Simulation summary

## rocksalt SrTe [Fm3̄m]
DFT-PBEsol results
average linear thermal expansion coefficient at room temperature: 15.25 10⁻⁶/K
heat-capacity-weighted average of the mode Grüneisen parameters at room temperature: 1.456
constant-pressure heat capacity at room temperature: 49.90 J/(mol K)
entropy at 298.15 K: 91.70 J/(mol K)

## α-Ca, at 1.5 GPa
PET-OMAD-S (machine-learned potential) results
average linear thermal expansion coefficient at room temperature: 17.51 10⁻⁶/K
heat-capacity-weighted average of the mode Grüneisen parameters at room temperature: 1.067
constant-pressure heat capacity at room temperature: 24.58 J/(mol K)
entropy at 298.15 K: 39.75 J/(mol K)
measured: Ca (Fm-3m) at ambient pressure: heat capacity 25 J/(mol K) (273 to 373 K, mean over range); Ca (fcc, Fm-3m) at ambient pressure: linear thermal expansion coefficient 22 10⁻⁶/K (298 K), Grüneisen parameter 1.14; Ca (α, Fm-3m) at ambient pressure: standard entropy 41.42 J/(mol K) (298.15 K)

## MgMnSbF7 [P1]
PET-OMat, harmonic (on a structure that the potential relaxed and DFT didn't) results
upper edge divided by lower edge of the lowest-frequency gap in the phonon spectrum computed with a machine-learning force field (1 without a gap): 1
MLIP zero-point energy E_ZPE: 46.7 meV/atom
harmonic lattice entropy at 298 K from ML force field phonons: 270 J/(mol K)
constant-volume heat capacity CV at 298 K (MLIP, harmonic approximation): 216 J/(mol K)

## rocksalt CaO
PET-OMAD-S (machine-learned potential) results
average linear thermal expansion coefficient at room temperature: 12.01 10⁻⁶/K
heat-capacity-weighted average of the mode Grüneisen parameters at room temperature: 1.525
constant-pressure heat capacity at room temperature: 43.10 J/(mol K)
entropy at 298.15 K: 41.22 J/(mol K)
measured: linear thermal expansion coefficient 13 10⁻⁶/K (mean value up to 1200 C), Grüneisen parameter 1.27, heat capacity 42.8 J/(mol K), standard entropy 38.1 J/(mol K) (lime, 298.15 K)

## Hg(IO₃)₂ [P3]
PET-MAD, harmonic (on a structure that the potential relaxed and DFT didn't) results
upper edge divided by lower edge of the lowest-frequency gap in the phonon spectrum computed with a machine-learning force field (1 without a gap): 1.06
MLIP zero-point energy E_ZPE: 57.5 meV/atom
harmonic lattice entropy at 298 K from ML force field phonons: 242.1 J/(mol K)
constant-volume heat capacity CV at 298 K (MLIP, harmonic approximation): 179.1 J/(mol K)

## YScTe₃ [Fddd], temperature: 300
PET-OMat, anharmonic (SCPH), at 300 K, on a structure that the potential relaxed and DFT didn't results
V(300 K) from SCPH with an ML potential: 33.61 Å³ per atom
vibrational entropy at 300 K by SCPH in a learned potential: 215.5 J/(mol K)

## Zr₂Cu₆P₅ [R3̄m]
PET-MAD corrected by r2SCAN, by thermodynamic integration results
temperature of fusion (T_fus): 1516 K
heat of fusion by a potential corrected by DFT: 269 kJ/mol
volume change on melting (DFT-corrected potential): 3.3 %

## rock-salt CaS [Fm-3m]
DFT-PBE results
average linear thermal expansion coefficient at room temperature: 14.50 10⁻⁶/K
heat-capacity-weighted average of the mode Grüneisen parameters at room temperature: 1.508
constant-pressure heat capacity at room temperature: 47.18 J/(mol K)
entropy at 298.15 K: 57.48 J/(mol K)
measured: linear thermal expansion coefficient 14.7 10⁻⁶/K (273 to 1123 K), heat capacity 47.4 J/(mol K) (300 K), standard entropy 13.5 cal/(mol K) (crystalline solid, 298.15 K, low-temperature calorimetry)

## CaMg2As2 [P-3m1]
DFT-PBEsol results
lowest zone-center optical phonon frequency (negative if imaginary): 110.6 1/cm
average linear thermal expansion coefficient at room temperature: 13.74 10⁻⁶/K
linear thermal expansivity normal to the c-axis at room temperature: 11.71 10⁻⁶/K
linear thermal expansivity along c at room temperature: 17.79 10⁻⁶/K
heat-capacity-weighted average of the mode Grüneisen parameters at room temperature: 1.301
constant-pressure heat capacity at room temperature: 117.80 J/(mol K)

## Ru₃Ag [P4/mmm]
DFT-PBEsol results
lowest zone-center optical phonon frequency (negative if imaginary): 113.6 1/cm
average linear thermal expansion coefficient at room temperature: 10.09 10⁻⁶/K
heat-capacity-weighted average of the mode Grüneisen parameters at room temperature: 2.607
constant-pressure heat capacity at room temperature: 100.72 J/(mol K)
entropy at 298.15 K: 137.52 J/(mol K)

## B2 ScZn [Pm-3m]
DFT-PBEsol results
average linear thermal expansion coefficient at room temperature: 11.81 10⁻⁶/K
heat-capacity-weighted average of the mode Grüneisen parameters at room temperature: 1.320
constant-pressure heat capacity at room temperature: 49.36 J/(mol K)
entropy at 298.15 K: 71.22 J/(mol K)

## NiCoSe₂ [P4̄m2], double counting: fixed, kelvin: 600
PBEsol+DMFT at 600 K with a fixed double counting results
DMFT magnetic-ion character of the band-edge states (lesser of the two edge values, 0 if there is no gap or a broad band defines it): 0.0 %
electronic heat capacity coefficient by DMFT: 27.6 mJ/(mol K²)

## zinc-blende GaP [F-43m]
DFT-PBEsol results
average linear thermal expansion coefficient at room temperature: 4.925 10⁻⁶/K
heat-capacity-weighted average of the mode Grüneisen parameters at room temperature: 0.700
constant-pressure heat capacity at room temperature: 43.76 J/(mol K)
entropy at 298.15 K: 52.42 J/(mol K)
measured: linear thermal expansion coefficient 5.3 10⁻⁶/K (cubic), Grüneisen parameter 0.76 (high-temperature value, thermal expansion), heat capacity 43.8 J/(mol K) (298 K), standard entropy 54.89 J/(mol K) (zincblende, 298 K)

## K3As [P63/mmc]
PET-OMAD-S (machine-learned potential) results
lowest zone-center optical phonon frequency (negative if imaginary): 45.22 1/cm
average linear thermal expansion coefficient at room temperature: 40.06 10⁻⁶/K
linear thermal expansivity normal to the c-axis at room temperature: 45.62 10⁻⁶/K
linear thermal expansivity along c at room temperature: 28.93 10⁻⁶/K
heat-capacity-weighted average of the mode Grüneisen parameters at room temperature: 1.443
constant-pressure heat capacity at room temperature: 103.16 J/(mol K)

## AlB2-type HfB₂ [P6/mmm]
PET-OMAD-S (machine-learned potential) results
lowest zone-center optical phonon frequency (negative if imaginary): 417.0 1/cm
average linear thermal expansion coefficient at room temperature: 5.080 10⁻⁶/K
linear thermal expansivity normal to the c-axis at room temperature: 2.962 10⁻⁶/K
linear thermal expansivity along c at room temperature: 9.316 10⁻⁶/K
heat-capacity-weighted average of the mode Grüneisen parameters at room temperature: 1.200
constant-pressure heat capacity at room temperature: 50.58 J/(mol K)
measured: linear thermal expansion coefficient 6.3 10⁻⁶/K (300 to 1300 K), linear thermal expansion coefficient 6.39 10⁻⁶/K (polycrystal, in the basal plane, 298 to 1023 K, high-temperature X-ray diffraction), linear thermal expansion coefficient 6 10⁻⁶/K (along c, 300 K, high-temperature X-ray powder diffraction), heat capacity 11.89 cal/(mol K) (293 K)

## CaAu2Ge2 [I4/mmm], element: Ca
a learned potential, harmonic, on a structure that the potential relaxed and DFT didn't results
upper edge divided by lower edge of the lowest-frequency gap in the phonon spectrum computed with a machine-learning force field (1 without a gap): 1.45
MLIP zero-point energy E_ZPE: 22.4 meV/atom
harmonic lattice entropy at 298 K from ML force field phonons: 220.5 J/(mol K)
average vibrational frequency of Ca from a machine-learning potential: 140 1/cm
single-axis rms vibrational amplitude of calcium at 298 K with a machine learning interatomic potential: 0.112 Å